Gd6FeBi2 (P-62m, 9 atoms per cell, polycrystal, 295 K, X-ray diffraction) by measurement -> unit-cell volume 257 Å³
MnH8C6N8O4 (Pnnm, Z = 2, 293 K, diffraction) by measurement -> unit-cell volume 590 Å³
YPt3 (Pm-3m, 4 atoms per cell, diffraction) by measurement -> unit-cell volume 68 Å³
NbSe2 (1T, P-3m1, Z = 1) by measurement -> unit-cell volume 68 Å³
ErS (Fm-3m, 8 atoms per cell) by measurement -> unit-cell volume 160 Å³
CePO4 (hexagonal, P6222, Z = 3) by measurement -> unit-cell volume 278 Å³
Ge3N4 (β, P63/m, Z = 2) by measurement -> unit-cell volume 172 Å³
NaCdPO4 (Pna21, 28 atoms per cell, diffraction) by measurement -> unit-cell volume 356 Å³
Rb(In3Au2)2 (P-6m2, Z = 1, 293 K, X-ray diffraction) by measurement -> unit-cell volume 254 Å³
NH22SnB11C5 (P-1, Z = 2, 150 K, diffraction) by measurement -> unit-cell volume 743 Å³
KF (Fm-3m, Z = 4) by measurement -> unit-cell volume 149 Å³
BaTi5O11 (P21/c, 68 atoms per cell, diffraction) by measurement -> unit-cell volume 800 Å³
AlPO4 (α, P3121, 18 atoms per cell) by measurement -> unit-cell volume 231 Å³
Ga3La5 (Cr5B3 type, I4/mcm, Z = 4) by measurement -> unit-cell volume 958 Å³
Mg2TiO4 (alloy, Fd-3m, Z = 8, powder X-ray diffraction) by measurement -> unit-cell volume 602 Å³
Sc3InN (cubic, Pm-3m, Z = 1) by measurement -> unit-cell volume 88 Å³
CoAg3(CN)6 (P-31m, Z = 1, x-ray powder diffraction) by measurement -> unit-cell volume 304 Å³
Ru (P63/mmc, 2 atoms per cell, powder, synchrotron X-ray diffraction) by measurement -> unit-cell volume 27 Å³
Na2MoH2O3F4 (P212121, 48 atoms per cell, 173 K, diffraction) by measurement -> unit-cell volume 599 Å³
LiInSn (F-43m, 12 atoms per cell, powder, diffraction) by measurement -> unit-cell volume 298 Å³